Calculated properties

* α-molybdenum ditelluride, +2% biaxial (0001) strain at constant perpendicular cell length: HSE06 hybrid DFT calculated E_g^dir 1.240 eV [expt.: unstrained MoTe2 (P63/mmc): smallest direct gap = 1.03 eV (room-temperature photoluminescence)]
* open-framework Si (Si24) [Cmcm], +1% biaxial strain in the (010) plane: DFT (PBEsol) calculated E_gap 0.38 eV [expt.: unstrained Si (open-framework Si24, Cmcm): band gap = 1.3 eV (quasidirect)]
* Mg14NiMnO16 [P4/mmm]: r2SCAN+U shortest Mg–O bond length 2.05 angstrom, shortest Mn–O bond length 2.11 angstrom, shortest Ni–O bond length 2.11 angstrom
* ClSSrTl [R3m]: DFT (PBEsol) (remark: without LO-TO splitting) highest optical phonon frequency at Γ 223 cm-1
* calcium palladium arsenide (Ca2Pd5As2) [P4/mmm]: r2SCAN meta-GGA L* value 79, CIELAB a* -1, CIELAB b* 5, C* value in CIELAB color space 5
* CuAlO2 [Pna21]: PBEsol+D3(BJ) calculated E_g^dir 0.180 eV
* potassium copper fluoride (KCuF2) [R-3m]: HSE06 hybrid DFT calculated E_g^dir 4.901 eV
* NaCu3Co4O12 [Im-3], (211) surface: r2SCAN meta-GGA surface energy 1.24 J/m²